Computed values

formula & symmetry & case & method & remark & result & measured \\
\hline
NbPtAl$_{2}$ & P4/mmm & -1.5% uniaxial strain along [001] & SCAN & doubtful: it relaxed to a cell whose proportions differ from the given one's by over 8% & volume 15.2 Å3/atom & - \\
SrPtGa & P213 & - & DFT-r2SCAN & - & calculated band-gap energy (incl. SOC) 0.00 eV & - \\
Mg$_{2}$SnSiAs$_{4}$ & I$\bar{4}$ & - & HSE06 + SOC & - & ratio of a-axis electrical conductivity to relaxation time at 900 K without doping 5.4e-05 ×10¹⁸ per Ω m s; conductivity-to-relaxation-time ratio (undoped, c direction, 900 K) 4.7e-05 ×10¹⁸ per Ω m s & - \\
LaAuOSe & Cmme & (023) surface, ending in Se over La, from the bulk band edges & DFT-HSE06 & - & surface ionization energy 4.83 eV & - \\
Pd$_{3}$Cu$_{4}$Au$_{2}$ & C2/m & - & DFT-r2SCAN & - & elastic stiffness constant C$_{11}$ 228 GPa; elastic stiffness constant C$_{12}$ 154 GPa; elastic stiffness constant C$_{13}$ 117 GPa; elastic stiffness constant C$_{22}$ 221 GPa; elastic stiffness constant C$_{23}$ 138 GPa; elastic stiffness constant C$_{33}$ 256 GPa & - \\
CaMgAg$_{4}$Al$_{2}$ & R$\bar{3}$m & - & DFT-r2SCAN & - & average net Bader charge per Ca atom 1.39 e; average net Bader charge per Mg atom 1.60 e; average net Bader charge per Ag atom -1.11 e; average net Bader charge per Al atom 0.73 e & - \\
ZrTa3Ga2 & Fmm2 & - & DFT-HSE06 & - & calculated band-gap energy 0.00 eV & - \\
YRhO3 & C2/c & - & r²SCAN shifted to the HSE06 gap & - & refractive index in the long-wavelength limit 2.60; ε$_{inf}$ 6.77; n(589 nm) 2.86; double refraction at long wavelengths 0.066; birefringence value (Δn) at λ = 589 nm 0.088; direct absorption onset at α = 1 μm⁻¹ 2.67 eV & - \\
Ca2AlF7 & Pnma & (010) surface & DFT-r2SCAN & - & surface ionization energy 9.21 eV & - \\
monoclinic HfO$_{2}$ & - & Cu–C complex (Cu$_{\mathrm{i}}$–C$_{\mathrm{O}}$) & DFT-r2SCAN & the host may rearrange around C_O–Cu_i(-3); a level of C_O–Cu_i may be missing & binding energy of the complex (C$_{\mathrm{O}}^{-2}$ + Cu$_{\mathrm{i}}^{-1}$ ⇌ (C$_{\mathrm{O}}$-Cu$_{\mathrm{i}}$)$^{-3}$, positive if bound) 0.60 eV & - \\
Ta2Cr2CoNi & Amm2 & - & DFT-r2SCAN & - & free-carrier plasma frequency 2.24 eV; Fermi-surface rms average of v$_{F}$ 1.66 ×10⁵ m/s; product of resistivity and mean free path 18.0 ×10⁻¹⁶ Ω m²; lowest Drude plasma frequency 2.19 eV; highest plasma frequency ω$_{p}$ in any direction 2.34 eV; ρ$_{0λ}$ along the best axis 15.9 ×10⁻¹⁶ Ω m² & - \\
Na$_{3}$TaSe$_{2}$Po$_{2}$ & Fmm2 & - & mTASK & - & orientationally averaged effective hole mass (harmonic average) 0.453 m_0 & - \\
Zr$_{3}$Mn$_{4}$Ge$_{4}$ & Immm & - & DFT-r2SCAN & - & free-carrier plasma frequency 1.73 eV; Fermi-surface rms average of v$_{F}$ 1.95 ×10⁵ m/s; product of resistivity and mean free path 36.7 ×10⁻¹⁶ Ω m²; lowest Drude plasma frequency 0.79 eV; highest plasma frequency ω$_{p}$ in any direction 2.17 eV; ρ$_{0λ}$ along the best axis 25.4 ×10⁻¹⁶ Ω m² & - \\
Fr2NaBi & P63/mmc & - & DFT-HSE06 & - & calculated minimum direct energy gap 0.29 eV; calculated band-gap energy (incl. SOC) 0.00 eV & - \\
AgGa2Al3 & C2/m & - & DFT-r2SCAN & - & C$_{abs}$/V of a small sphere in water (400–700 nm) 4.5 μm²/μm³; C$_{abs}$/V of a small sphere in water (700–1350 nm) 1.3 μm²/μm³ & - \\
BaMgAg$_{4}$In$_{2}$ & R$\bar{3}$m & - & DFT-r2SCAN & - & V$_{zz}$ at the Ba nucleus -3.05 ×10²¹ V/m²; (V$_{xx}$ − V$_{yy}$)/V$_{zz}$ at the Ba site 0.00; absolute value of eQV_zz/h at the barium nucleus 17.4 MHz; highest ν$_{NQR}$(Ba) 8.70 MHz; V$_{zz}$ at the Mg nucleus 0.31 ×10²¹ V/m²; (V$_{xx}$ − V$_{yy}$)/V$_{zz}$ at the Mg site 0.00 & - \\
Ca$_{2}$CoAl$_{4}$Ge$_{2}$ & I4/mmm & - & DFT-r2SCAN & - & elastic shear modulus 53.8 GPa; E 130 GPa; Poisson's ratio (μ) 0.21; D$_{calc}$ 3.85 g cm⁻³; bulk modulus 74.3 GPa; universal anisotropy index A^U 0.12 & - \\
IrGa$_{2}$ & Cmcm & - & r²SCAN+rVV10, for the best-conducting or the mean polarisation & above a zero of ε1 at 1.96 eV that is too damped to count & lowest plasmon energy for the most conductive or the average polarisation 18.01 eV & - \\
WMoS$_{4}$ & P$\bar{3}$m1 & W-site vacancy (V$_{\mathrm{W}}$) & r²SCAN+rVV10 with HSE06 band edges & - & no-phonon line energy for hole trapping by the defect in charge state -2 0.70 eV; structural relaxation energy after a defect of charge -2 captures a hole 0.08 eV; average phonon energy ⟨ħω⟩ for hole trapping at a defect of charge -2 26 meV; lower limit on the Huang–Rhys factor for hole capture by a center of charge -2 3.1; classical hole capture barrier (q = -2) 1.20 eV; peak emission energy E$_{em}$ for hole capture at charge -2 (if radiative) 0.62 eV & - \\
Hg$_{3}$STe$_{2}$ & Cc & - & DFT-HSE06 & - & ΔE$_{f}$ -0.25 eV per atom & - \\
Ba$_{2}$IrPdO$_{6}$ & Fm$\bar{3}$m & on the lattice of Ba2IrNiO6 & DFT-HSE06 & - & highest spin magnetic moment among all atomic sites 1.496 μB & - \\
Nb4NiInC2 & P-6m2 & neutral Nb interstitial, 32-atom cell, from the pure elements & DFT-HSE06 & doubtful: it includes the strain energy of another functional's geometry & E$_{f}$ 7.49 eV & - \\
Y5Sb3 & P63/mcm & - & DFT-r2SCAN & - & lattice parameter a 8.980 Å; lattice parameter c 6.336 Å & a = 8.889, c = 6.326 Å (powder X-ray diffraction) \\
C$_{4}$H$_{4}$BrN$_{2}$NaO$_{3}$ & C2/c & H-site vacancy (V$_{\mathrm{H}}$), site 8f at 0.21 0.04 0.23, in equilibrium with the phases into which the crystal would decompose & r²SCAN+rVV10 with HSE06 band edges & - & defect formation energy E^f for a mid-gap Fermi level 0.28 eV & - \\